DFT results

According to PBEsol, Al₃As₂Sb (Pmn2₁, #31) (remark: doubtful) has a static permittivity of 12.4.
According to r2SCAN and r2SCAN+rVV10, C₂H₅KN₃O₃PS₂ (P1̄, #2) has a static permittivity of 4.8.
At the r2SCAN level, Sm₂O₂(CN₂) (P3̄m1, #164) shows a static permittivity of 11.0.
At the r2SCAN and r2SCAN+rVV10 level, Ag₃VSeS₃ (R3m, #160) shows a static permittivity of 6.2.
According to PBEsol, InGaAl₄P₆ (P3m1, #156) (remark: doubtful) has a static permittivity of 11.4.
At the PBEsol level, monoclinic Ca₂Nb₂O₇ shows a static permittivity of 37.7. In experiments on it, the static permittivity is 45 (monoclinic, constant strain, 11 component).
According to r2SCAN, RbCdYBr₅Cl (P1, #1) (uniaxial strain ε = +2% along [001]) has a static permittivity of 6.7.
At the PBEsol level, AuGaSe₂ (I4̄2m, #121) shows a static permittivity of 11.0.
At the r2SCAN+U and HSE06 level, Sr₂Co(SeO₃)₂Cl₂ (P2₁/c, #14) shows a static permittivity of 10.7.
According to r2SCAN and r2SCAN+rVV10, Ba₃LaBiS₆ (R3̄c, #167) has a static permittivity of 19.4.
At the r2SCAN and PBEsol+U level, MnThSe₃ (Cmcm, #63) shows a static permittivity of 26.9.
According to PBEsol, KC₂O₂ (C2/m, #12) has a static permittivity of 5.2.
According to r2SCAN, CaZnOS (P6₃mc, #186) (uniaxial strain ε = -1.5% along [112̄0]) has a static permittivity of 10.1.
At the r2SCAN0 level, KCl shows a static permittivity of 4.7. Experimentally, KCl (Fm-3m) has a static permittivity of 4.49 (4.2 K).
According to r2SCAN and r2SCAN+rVV10, LuOBr (P4/nmm, #129) has a static permittivity of 13.7.
According to PBEsol, Sc3GaAlN5 (R3m) (+1.5% uniaxial strain along [0001]) has a static permittivity of 12.2.